[r2SCAN meta-GGA] α-KHF2 (remark: without LO-TO splitting): maximum zone-center phonon frequency (no LO-TO splitting) = 1369 cm^-1; vs experimental value: highest zone-centre phonon = 1450 cm⁻¹ (infrared absorption between 90 and 293 K)